Calculated properties

- h-BN monolayer supported on IrTe2: r2SCAN+rVV10 with HSE06 band edges electron injection barrier 3.712 eV, hole injection barrier 1.908 eV
- CrAs2 (C2/m, No. 12), uniaxial strain ∥ [001]: +1.5%: HSE06 density of electronic states g(E) within roughly 0.2 eV on either side of the Fermi level 0.111 states/eV per atom, strain energy 2.651 meV/atom, uniaxial stress σ (positive in tension) 3.972 GPa
- YMgZnAl (F-43m, No. 216): r2SCAN 4d-projected electron count per Y site in the occupied bands 2.8, occupied Y 4d band centre relative to E_F -2.52 eV, 3d-projected electron count per Zn site in the occupied bands 10, occupied Zn 3d band centre relative to E_F -7.78 eV, 3p-projected electron count per Al site in the occupied bands 2.9, occupied Al 3p band centre relative to E_F -2.58 eV
- FeNiPt2 (P4/mmm, No. 123): r2SCAN V/N 13.5 A^3/atom
- FePtNi2N (P4/mmm): PBEsol+DMFT (remark: not the ground state) largest persistent d-electron local moment in the paramagnet 2.384 μB, largest instantaneous d-shell magnetic moment 2.673 μB
- Cs2Ga2As2O (C2/m), (110) surface, 7.6 Å film: r2SCAN specific surface energy 0.34 J/m2
- Pd4Se (P-421c), +3.6% uniaxial strain along [001]: HSE06 lowest ω_opt(Γ) (< 0 if imaginary) 65.08 cm⁻¹
- amorphous Ta0.9Er0.1O2.4/GaN: r2SCAN with hybrid band edges (remark: a learned potential made the glass; this method failed a lab check: barrier for electrons; 4f levels left out) conduction band offset of Ta0.9Er0.1O2.4 with respect to GaN 1.408 eV
- Cmcm ZrSi2(010)/P4/nmm BaHI(001): r2SCAN+rVV10 (remark: this method failed a lab check: work of separation) ideal work of separation 0.470 J/m2
- Zn2In2As2SeS (Pm), +1.12% shear strain between [100] and [010]: r2SCAN onset energy of strong light absorption (abs. coeff. 10/μm) 2.397 eV, reflectance at 589 nm 28.52 %, optical constant n at 589 nm 3.271, imaginary refractive index (589 nm) 0.250, optical constant n at 193 nm 1.728, imaginary refractive index (193 nm) 2.190
- La2Sb5 (P2_1/m, No. 11): r2SCAN+rVV10 V/N 32.1 A^3/atom
- AgCd2GaS4 (I-42m, No. 121), antisite Ga on the Cd sublattice (GaCd): r2SCAN with HSE06 band edges (+/0) level relative to the valence band maximum 2.07 eV, (+/0) level's depth below the conduction band minimum 0.03 eV
- HfCu2Zn10 (Fmmm): r2SCAN bulk elastic modulus 116 GPa
- Tl2PaSn2S6 (C2/m, No. 12): r2SCAN+rVV10 V/N 28.0 A^3/atom
- Co5RhPt2 (I4mm, No. 107): r2SCAN Co 3d PDOS at E_F (states/eV/Co atom) 0.57, Rh 4d PDOS at E_F (states/eV/Rh atom) 0.30, Pt 5d PDOS at E_F (states/eV/Pt atom) 0.21
- Ag5Au6In (Immm): r2SCAN average interband ε₂ between 800 and 2500 nm 16
- alpha-PbO (P4/nmm, No. 129), uniaxial strain ∥ [001]: -1.5%: r2SCAN+rVV10 (remark: doubtful: the pseudopotential, basis or grid may have caused an error) strain energy 0.483 meV/atom, uniaxial stress σ (positive in tension) -0.289 GPa
- CuZr2N (R3m, No. 160): r2SCAN V/N 15.5 A^3/atom
- Ba3AgGa (C2/m, No. 12): r2SCAN 5p-projected electron count per Ba site in the occupied bands 6.0, occupied Ba 5p band centre relative to E_F -14.47 eV, 4d-projected electron count per Ag site in the occupied bands 9.9, occupied Ag 4d band centre relative to E_F -4.93 eV, 4s-projected electron count per Ga site in the occupied bands 1.4, occupied Ga 4s band centre relative to E_F -5.94 eV
- Rb6I2BrCl3 (C2/m): r2SCAN+rVV10 ΔE_f -2.02 eV per atom
- Cu2BeSnSe4 (I-4, No. 82): r2SCAN r2SCAN-BTE κ_l ∥ a at room temperature 6.20 W/m·K, κ_ph(300 K) parallel to b from the Peierls–Boltzmann equation at the r²SCAN level 6.20 W/m·K, κ_ph ∥ c (300 K, BTE, r2SCAN) 6.37 W/m·K, phonon mean-free-path at a normalised accumulated thermal conductivity of 0.5 at room temperature (Peierls–Boltzmann equation, r²SCAN) 108.4 nm, κ_L (avg., isotopically pure, 300 K, r2SCAN-BTE) 6.34 W/m·K, four-phonon (4ph) share of scattering among the phonons responsible for heat transport at room temperature from the Peierls–Boltzmann equation in r2SCAN 14.3 %
- MnSnWO6 (P-31c, No. 163): HSE06 calculated minimum direct band gap 3.00 eV, calculated fundamental gap including spin–orbit effects 2.83 eV
- Hf3Zr2N4 (C2/m, No. 12): r2SCAN elastic constant C11 409 GPa, elastic constant C12 140 GPa, elastic constant C13 148 GPa, elastic constant C22 422 GPa, elastic constant C23 134 GPa, elastic constant C33 376 GPa
- BaCu3GaS4 (P3_221, No. 154): r2SCAN shifted to the HSE06 gap calculated offset of the absorption onset above the band gap 0.05 eV, direct absorption onset at α = 10 μm⁻¹ 3.20 eV, direct contribution to the absorption coefficient at 589 nm 0.00 per μm, η_max of an ideal 0.5 μm thick solar cell (direct transitions only) 13.7 %
- anti-PbO-type CoSe: r2SCAN+rVV10 V/N 18.5 A^3/atom [measured: CoSe (P63/mmc): volume 15.12 Å³/atom (diffraction)]
- PrMg2Ni7Al2 (R-3m), (10-11) surface, no spin: r2SCAN specific surface energy 1.50 J/m2
- Ba2AuSi2 (C2/m, No. 12): r2SCAN maximum ρλ over the transport axes 101 ×10⁻¹⁶ Ω m²
- Hf2Ta6SiGe3 (C2): r2SCAN V/N 17.1 A^3/atom
- BaAl2O(BO3)2 (R32), (0001) surface, ending in half a plane of Ba over O3B: r2SCAN specific surface energy 0.77 J/m2
- Ru2Al3 (I4/mmm, No. 139): r2SCAN T_c (μ* = 0.10) 0.00 K, T_c (μ* = 0.16) 0.00 K
- RbPbCo2Br8 (R-3, No. 148): r2SCAN+U+rVV10 V_zz(Co) -1.25 ×10²¹ V/m², η_Q(Co) 0.78, magnitude of C_Q(Co) 12.6 MHz, frequency of the uppermost Co NQR line 2.54 MHz
- AcZnPa2N5 (I4/mcm): r2SCAN n-type DOS effective mass 1.1 m₀, conduction band effective density of states N_c at room temperature 3.1e+19 cm^-3, energy separation to the next conduction band 0.70 eV, hole effective mass m_h* 0.73 m₀, hole density-of-states effective mass 1.2 m₀, 300 K effective density of valence-band states N_V 3.2e+19 cm^-3